First-principles data

Calculations on Co2I3Cl [C2] with r²SCAN+rVV10 yield a largest local moment of 2.36 μB, a volume magnetization μ_0M of 0.00 T and a FM stabilisation energy against the most favourable competing order of -48 meV per magnetic atom.
With DFT-HSE06, we obtain for NaO2 [Pnnm] a largest local moment of 0.30 μB, a volume magnetization μ_0M of 0.00 T and a FM stabilisation energy against the most favourable competing order of -6 meV per magnetic atom.
Calculations on Cu₂P₂O₇ [C2/m, no. 12] with DFT-PBEsol yield a largest local moment of 0.54 μB, a volume magnetization μ_0M of 0.00 T and a FM stabilisation energy against the most favourable competing order of -64 meV per magnetic atom.
With DFT-r2SCAN, we obtain for K2NiAs2 [Cmcm] a largest local moment of 0.48 μB, a volume magnetization μ_0M of 0.00 T, an abs(P(E_F)) of 0.0 % and a FM stabilisation energy against the most favourable competing order of -17 meV per magnetic atom.
With DFT-r2SCAN, we obtain for Gd₂CF₂ [P-3m1, no. 164] a largest local moment of 6.92 μB, a volume magnetization μ_0M of 0.00 T and a FM stabilisation energy against the most favourable competing order of -4 meV per magnetic atom.
Calculations on CoF3 [C2/c] with DFT-r2SCAN yield a largest local moment of 3.01 μB, a volume magnetization μ_0M of 0.00 T and a FM stabilisation energy against the most favourable competing order of -156 meV per magnetic atom. When CoF3 (R-3c) is measured, the ordered moment is 4.4 μB (for Co, 4.2 K).
With DFT-r2SCAN, we obtain for GdPdAl [P-62m, no. 189] (remark: the magnetic order is undecided) a largest local moment of 7.12 μB, a volume magnetization μ_0M of 1.42 T, an abs(P(E_F)) of 6 % and a FM stabilisation energy against the most favourable competing order of 1 meV per magnetic atom.
Calculations on USiO₄ [I4₁/amd, no. 141] with r²SCAN+U yield a largest local moment of 1.69 μB, a volume magnetization μ_0M of 0.00 T and a FM stabilisation energy against the most favourable competing order of -6 meV per magnetic atom.
Calculations on Gd₂MnC₂Br [Amm2, no. 38] with DFT-PBE yield a largest local moment of 6.84 μB, a volume magnetization μ_0M of 0.00 T and an abs(P(E_F)) of 0.0 %.
Calculations on Ni2InSbO6 [R3] with r²SCAN+U yield a largest local moment of 1.69 μB, a volume magnetization μ_0M of 0.00 T and a FM stabilisation energy against the most favourable competing order of -21 meV per magnetic atom. Experiment gives it an ordered moment of 1.89 μB (trigonal corundum-related Ni3TeO6 type, for Ni, 1.7 K, neutron powder diffraction).
With r²SCAN+U+rVV10, we obtain for Ba₃CrO₅ [I4/mcm, no. 140] a largest local moment of 1.49 μB, a volume magnetization μ_0M of 0.00 T and a FM stabilisation energy against the most favourable competing order of -1 meV per magnetic atom.
Calculations on Mn₂Co₂Ge [R-3m, no. 166] with DFT-r2SCAN yield a largest local moment of 3.31 μB, a volume magnetization μ_0M of 0.00 T, an abs(P(E_F)) of 0.0 % and a FM stabilisation energy against the most favourable competing order of -33 meV per magnetic atom.
With r²SCAN+U+rVV10, we obtain for CoI₆ [I4₁/a, no. 88] a largest local moment of 2.55 μB, a volume magnetization μ_0M of 0.00 T and a FM stabilisation energy against the most favourable competing order of -4 meV per magnetic atom.
Calculations on UPtGe [R3m, no. 160] with DFT-r2SCAN (remark: the magnetic order is undecided) yield a largest local moment of 1.91 μB, a volume magnetization μ_0M of 0.35 T, an abs(P(E_F)) of 94 % and a FM stabilisation energy against the most favourable competing order of 4 meV per magnetic atom.
Calculations on LiMnF₃ [P6₃22, no. 182] with r²SCAN+U yield a largest local moment of 4.29 μB, a volume magnetization μ_0M of 0.00 T and a FM stabilisation energy against the most favourable competing order of -13 meV per magnetic atom.
Calculations on CeN [Fm-3m, no. 225] with DFT-PBE yield a largest local moment of 0.26 μB, a volume magnetization μ_0M of 0.11 T, an abs(P(E_F)) of 12 % and a FM stabilisation energy against the most favourable competing order of 2 meV per magnetic atom.